Simulation summary

PBE0 predicts that CsAg2I3 in Pnma has a formation energy from the elements of -0.87 eV per atom. r2SCAN+rVV10 predicts that Ni3Sn4 in C2/m has a formation energy from the elements of -0.21 eV per atom. Measurements on Ni3Sn4 (C2/m) find a formation enthalpy of -168 kJ/mol, or -0.249 eV per atom. r2SCANh predicts that Pb8CrZr7O24 in Pm-3m has a formation energy from the elements of -2.53 eV per atom. LDA gives Y2ScInN4 in Cmmm a formation energy from the elements of -1.56 eV per atom. r2SCAN gives MnNi in P4/mmm a formation energy from the elements of -0.29 eV per atom. r2SCAN gives PtCu6 in R-3m a formation energy from the elements of -0.05 eV per atom. PBEsol gives HfV2Rh9 in P-3m1 a formation energy from the elements of -0.50 eV per atom. r2SCAN+rVV10 gives ScAl4Bi4 in P2/m a formation energy from the elements of -0.14 eV per atom. r2SCAN+rVV10 predicts that Cs2Zn3GeAs4 in C222 has a formation energy from the elements of -0.44 eV per atom. HSE06+D3 predicts that P2Se5 (diphosphorus pentaselenide) in P21/c has a formation energy from the elements of -0.01 eV per atom. r2SCAN predicts that Zr2PdZn2 in P4/mbm has a formation energy from the elements of -0.43 eV per atom. r2SCAN+rVV10 gives Ca4Al6O12S in I-43m a formation energy from the elements of -3.26 eV per atom. LDA predicts that SbInSeTe2 in R3m has a formation energy from the elements of -0.26 eV per atom. PET-MAD-S 1.6 (machine-learned potential) gives zinc-blende BP in F-43m a formation energy from the elements of -0.50 eV per atom. In the lab, it shows a formation enthalpy of -115 kJ/mol (from β-rhombohedral boron and white phosphorus, at 298 K, by fluorine combustion calorimetry). r2SCAN predicts that WFeRh2 in P4/mmm has a formation energy from the elements of -0.11 eV per atom. r2SCAN predicts that GdAsO4 (gadolinium(III) arsenate) in I41/a has a formation energy from the elements of -2.57 eV per atom.